Calculated properties

compound & symmetry & functional & remark & ω$_{max}$(Γ) [1/cm] & experiment \\
\hline
CsSiI$_3$ & R3m & r2SCAN+rVV10 & without LO-TO splitting & 228 & - \\
scheelite-type ZrGeO$_4$ & - & DFT-r2SCAN & without LO-TO splitting & 785 & highest zone-centre phonon 802 cm⁻¹ (powder, Raman spectroscopy) \\